DFT results

| Formula | Space group | experiment | Method | Result |
|---|---|---|---|---|
| C16H16N4O | P-1, no. 2 | - | r²SCAN+rVV10 | energy above hull 238 meV/atom; cohesive energy 4.96 eV/atom; density 1.44 g/cm³ |
| BaCu2(AsO4)2 | P-1, no. 2 | - | r²SCAN | energy above hull 33 meV/atom; cohesive energy 4.49 eV/atom; density 4.68 g/cm³ |
| C11H18F3NO3 | P21/m | - | r²SCAN+rVV10 | energy above hull 179 meV/atom; cohesive energy 4.47 eV/atom; density 1.42 g/cm³ |
| Ac(CN2)F | P21/m | - | r²SCAN | energy above hull 7 meV/atom; cohesive energy 6.25 eV/atom; density 6.48 g/cm³; formation energy with spin-orbit coupling -1.925 eV/atom |
| tetragonal stannous fluoride | - | SnF2 (C2/c): cohesive energy = 3.81 eV per atom (heats of formation), density = 4.85 g/cm³ (293 K), formation enthalpy = -672.1 kJ/mol (at 298 K, by solution calorimetry) | r²SCAN | energy above hull 8 meV/atom; cohesive energy 4.07 eV/atom; density 4.74 g/cm³; formation energy with spin-orbit coupling -2.387 eV/atom |
| LiCuIn2Se4 | I-4, no. 82 | - | r²SCAN+rVV10 | energy above hull 5 meV/atom; cohesive energy 3.51 eV/atom; density 5.13 g/cm³ |
| TlGeRuO6 | P312, no. 149 | - | r²SCAN | energy above hull 7 meV/atom; cohesive energy 4.49 eV/atom; density 7.51 g/cm³; formation energy with spin-orbit coupling -1.224 eV/atom |
| LiMnAs | P4/nmm | density = 4.02 g/cm³ (LiMnP type, measured density) | r²SCAN | energy above hull 0.0 meV/atom; cohesive energy 3.27 eV/atom; density 4.17 g/cm³ |